Calculated properties

GLLB-SC run on Rb4SiO4 in #2, uniaxially strained by -3% along [100] finished: calculated energy gap = 6.80 eV
HSE run on La5BiSe4 in #71 finished: calculated energy gap = 0.00 eV
HSE run on CuGaTeSe in #24 finished: calculated energy gap = 1.18 eV [observed: CuGaTeSe (I-42d): band gap = 1.4 eV (film, optical transmittance and reflectance)]
HSE run on CoPd3Cu in #12 finished: calculated energy gap = 0.00 eV
GGA-PBEsol run on Sr2Au2HfSe5 in #12 (remark: doubtful: the gap is so narrow that the bands may be crossed or inverted) finished: calculated energy gap = 0.08 eV
r²SCAN run on β-AgI3O8 finished: calculated energy gap = 2.67 eV
DD-RSH-CAM run on LiNb3O8 in #8, at 8 GPa finished: calculated energy gap = 5.09 eV [observed: LiNb3O8 (P21/c) at ambient pressure: band gap = 3.71 eV (powder, diffuse reflectance)]
HSE run on Ba2SrPbSe4 in #10, +0.75% biaxial strain parallel to (001) finished: calculated energy gap = 2.89 eV
r²SCAN run on NbCuZn in #63 finished: calculated energy gap = 0.00 eV
HISS run on La3RuZn2 in #123, -2.4% biaxial strain in (001), no Poisson relaxation finished: calculated energy gap = 0.00 eV
HSE run on ZnIn2SeS3 in P2/m finished: calculated energy gap = 2.14 eV
GW (G0W0 from HSE06) run on Pb2SnO6 in #58, start: HSE06 finished: calculated energy gap = 1.46 eV
DFT-LDA run on NaScS2 in #166 finished: calculated energy gap = 1.52 eV
HSE run on AgCuIn2Se4 in #121 finished: calculated energy gap = 0.61 eV [observed: AgCuIn2Se4 (alloy, I-42d): band gap = 1.09 eV (film, 300 K, optical transmission)]
HSE12 run on MgCdZnSe3 in #186 finished: calculated energy gap = 2.43 eV
HSE run on Hf2CrPd in #225 finished: calculated energy gap = 0.00 eV